DFT-PBE run on RhNiAl2 (P4/mmm) finished: volume = 12.9 Å³ per atom
G₀W₀@HSE06 run on CdMn2O3 (Imm2), start: HSE06 finished: band gap by G0W0 from HSE06 = 1.56 eV, least direct gap within one spin by G0W0 from HSE06 = 1.56 eV, splitting of the conduction edge between the spins by G0W0 from HSE06 = 0.00 eV, splitting of the valence edge between the spins by G0W0 from HSE06 = 0.00 eV
r2SCAN+rVV10 run on HgIn2Se2 (R-3m) finished: theoretical band gap = 0.22 eV
DFT-PBEsol run on RbBiO3 (Pm-3m) finished: lowest optical phonon at the zone centre (negative if imaginary) = 106.1 cm⁻¹
the Bethe-Salpeter equation (on r2SCAN's bands) run on SrPb2Cl6 (P-62m) finished: binding energy of the lowest singlet exciton by the Bethe-Salpeter equation = 0.315 eV, height of the first bright exciton above the lowest singlet = 16 meV, total oscillator strength of the first bright exciton = 1.90 per nm³, best-polarised oscillator strength of the first bright exciton = 5.7 per nm³, height of the lowest singlet exciton above the lowest triplet = 137.9 meV
DFT-r2SCAN run on B2 ScCd (Pm-3m) finished: resistivity at 300 K = 18.4 μΩ cm
DFT-r2SCAN run on BaPd5P3 (Cmcm) finished: volume = 17.5 Å³ per atom
DFT (LDA) run on chalcopyrite CuGaTe2 finished: volume = 26.7 Å³ per atom
DFT-PBEsol run on NiCu2Zn (P4/mmm) finished: volume = 11.4 Å³ per atom [experiment: volume 12.01 Å³/atom (diffraction)]
DFT-PBEsol run on cubic BaSnO3 (remark: doubtful) finished: hole mass (harmonic mean over directions) = 0.960 m_e
phonons alone in PBEsol, at 300 K run on Ca3Cd4 (I4/mmm) finished: mean free path of electrons at 300 K = 10.0 nm
r2SCAN+rVV10 run on Ba2H3Br (P-3m1) finished: density-of-states mass of the electrons = 1.25 mₑ, electron mass in the lightest direction = 0.43 mₑ, electron mass in the heaviest direction = 0.59 mₑ, electrons' distance to the next band at their edge = 1.13 eV, density-of-states mass of the holes = 0.98 mₑ, hole mass in the lightest direction = 0.32 mₑ
r2SCAN+rVV10 run on dolomite-type BaSn(BO3)2 finished: net moment = 0.00 μB per atom
r2SCAN+rVV10 run on Hg4As2IBr (Pmma) finished: net moment = 0.00 μB per atom
r2SCAN+rVV10 run on Ga2Se3 (R3m) finished: hole mass in the heaviest direction = 7.91 mₑ, holes' distance to the next band at their edge = 0.52 eV, electrons' least distance to the next band, among the states near their edge = 0.90 eV, holes' least distance to the next band, among the states near their edge = 0.24 eV, mean hole mass within the layers = 0.41 mₑ
r2SCAN+U run on Ca2MnO4 (I4/mmm) finished: shear modulus = 99 GPa, Young's modulus = 246 GPa